Simulation summary

When K2BeVF6 (Fm-3m) is calculated with r2SCAN+U (remark: the magnetic order is undecided), the magnetic moment is 0.30 μB per atom.
When MoP2O8 (C2) is calculated with the learned potential PET-MAD, at its own relaxed structure and not DFT's, the volume in a learned potential, at its own relaxed structure is 12.75 Å³ per atom, the formation energy in a learned potential, at its own relaxed structures is -2.161 eV per atom and the energy above rivals in a learned potential, at its own relaxed structures is 12 meV per atom.
When undoped Si3N4 (amorphous) is measured, the band gap is 5.0 eV (stoichiometric). We ran hybrid DFT (HSE06) on a neutral Si vacancy in willemite-II Si3N4 (I-43d) (28-atom cell) and found that its computed widest gap near the Fermi level is 3.153 eV, its computed gap between filled and empty levels is 1.408 eV, its net spin moment of the cell is 4 μB and its largest spin moment on one atom is 0.521 μB.
We ran RPBE on ordered Ga0.5Al0.5N (P3m1) and found that its electron effective mass is 0.22 electron masses.
We ran PET-OMAD-S+D3(BJ) (machine-learned potential) on wurtzite germanium carbide (P6_3mc) (under biaxial strain of +2% in the (0001) plane, other dimensions fixed) and found that its energy relative to the unstrained cell is 14.04 meV/atom and its mean in-plane stress, positive in tension is 9.229 GPa.
When 3C-carborundum ((001)-plane biaxial strain: +2%) is calculated with non-SCC DFTB (tight binding), the lowest optical phonon at the zone centre (negative if imaginary) is 630.6 cm⁻¹.
We ran PET-MAD-S 1.6+D3(BJ) (machine-learned potential) on CdZn2O3 (I-4m2) ((001)-plane biaxial strain: +0.75%) and found that its lowest optical phonon at the zone centre (negative if imaginary) is 79.49 cm⁻¹.
When UFeNiRh4 (P4/mmm) is calculated with DFT (PBE), the magnetic moment is 0.58 μB per atom.
When a sheet of HfSeTe (P3m1) (3 layers) is calculated with PBE+D3(BJ), the cleavage energy is 0.48 J/m².
Experimentally, PbTiO3 (P4mm) has a C33 of 105 GPa (single crystal, Brillouin scattering), a C44 of 69 GPa (tetragonal), a Poisson's ratio of 0.2 (perovskite, ceramic, approximate) and a Debye temperature of 337 K (polycrystal, calorimetric, specific heat). When tetragonal lead titanium oxide is calculated with DFT (PBEsol), the elastic constant C33 is 43.46 GPa, the elastic constant C44 is 54.54 GPa, the Poisson's ratio (Hill average) is 0.259, the longitudinal speed of sound in a polycrystal is 4.021 km/s, the transverse speed of sound in a polycrystal is 2.294 km/s and the elastic Debye temperature is 325.4 K.
When BAs, doped with 10^18.6 cm⁻³ Be, grown at 900 °C with anion share 0.4 is calculated with HSE (25% exact exchange, 33% in cubic BN) defect energies in mass action (remark: in holes, at the solubility limit), the log10 of the doping limit per cm³ is 19.04.
In the lab, LiI (Fm-3m) shows a volume of 27.00 Å³/atom (diffraction). When rock-salt lithium iodide (spin polarisation off) is calculated with r2SCAN+rVV10, the volume is 26.5 Å³ per atom.
We ran DFT (PBEsol) on MgGeS3 (R-3) and found that its formation energy is -0.69 eV per atom.
When BeCdSSe (P3m1) ((0001)-plane biaxial strain: -0.75%) is calculated with revPBE, the electron effective mass is 0.17 electron masses.
When RbMnS2 (C2/c) is calculated with r2SCAN+rVV10, averaged at 300 K, the mean hole mass is 3.24 mₑ.
When Cs2Au2SnS4 (Fddd) is calculated with hybrid DFT (HSE06), the computed least direct gap is 3.18 eV.
When rubidium hexafluorobismuthate (P4_2/m) is calculated with DFT (r2SCAN), the electronic permittivity is 2.06, the lowest optical vibration at Γ is 21 cm⁻¹ and the highest vibration at Γ, with the longitudinal shift is 589 cm⁻¹.
In the lab, NaI (NaCl structure, Fm-3m) at ambient pressure shows a longitudinal speed of sound of 2.731 km/s (polycrystal, derived from elastic constants and density, VRH average) and a transverse speed of sound of 1.518 km/s (polycrystal, derived from elastic constants and density, VRH average). In the lab, NaI (rocksalt, Fm-3m) at ambient pressure shows a Debye temperature of 164 K (calorimetric, low-temperature limit). We ran PET-OMAD-S (machine-learned potential) on NaI (Fm-3m) (at 2 GPa) and found that its longitudinal speed of sound in a polycrystal is 3.130 km/s, its transverse speed of sound in a polycrystal is 1.670 km/s and its elastic Debye temperature is 179.2 K.
When Mn3FeIr6 (Pmma) is calculated with DFT (r2SCAN), the volume is 13.7 Å³ per atom.
We ran hybrid DFT (HSE06) on Rb7Ca2Y7Se16 (R3m) and found that its computed band gap is 1.51 eV.
When Ti2O3F (Pnnm) is calculated with r2SCAN+rVV10, from the optical spectrum, the plasma energy of the free electrons is 2.57 eV.
Experimentally, RbZr2(PO4)3 (R-3c) has a density of 3.51 g/cm³ (single crystal, directly measured density). We ran DFT (r2SCAN) on rubidium zirconium phosphate (R-3c) and found that its density is 3.42 g/cm³, its energy above competing phases is -45 meV/atom and its cohesive energy is 6.10 eV/atom.
We ran DFT (r2SCAN) on RuWMo2 (Fm-3m) and found that its volume is 15.3 Å³ per atom.
In the lab, MnCr2S4 (spinel, Fd-3m) shows a saturation moment per atom of 0.171 μB (canted Yafet-Kittel spin structure). We ran DFT (r2SCAN) on manganese thiochromite (Imma) and found that its magnetic moment is 0.71 μB per atom.
When Cu3Te2 (P4mm) is calculated with r2SCAN+rVV10, the density is 7.70 g/cm³, the cohesive energy is 3.52 eV/atom and the states at Fermi level is 0.34 per eV per atom.
We ran r2SCAN+D4 on BiAu3S3 (R3c) and found that its volume is 22.7 Å³ per atom.
We ran rev-vdW-DF2 on Cs2Ta3I6Cl3 (C2/m) and found that its density is 5.93 g/cm³ and its energy above competing phases is 55 meV/atom.
When an atomically thin sheet of alpha-germanium(II) selenide (Pnma) (1L) is calculated with DFT-LDA, the cleavage energy is 0.43 J/m².
When MgPt7 (Fm-3m) is calculated with phonons alone in r2SCAN, at 300 K, the mean free path of electrons at 300 K in r2SCAN is 6.5 nm.
When ZrNi2Si2 (I4/mmm) is calculated with DFT (PBEsol), the elastic constant C33 is 293.8 GPa, the elastic constant C44 is 103.7 GPa, the Poisson's ratio (Hill average) is 0.295, the longitudinal speed of sound in a polycrystal is 6.799 km/s, the transverse speed of sound in a polycrystal is 3.668 km/s and the elastic Debye temperature is 513.0 K.
Measurements on HfN (Fm-3m) find a volume of 11.53 Å³/atom (diffraction). When rock-salt hafnium(III) nitride is calculated with DFT (r2SCAN), the volume is 11.6 Å³ per atom.
We ran hybrid DFT (HSE06) on ZnWN2 (R3m) and found that its computed least direct gap is 2.56 eV.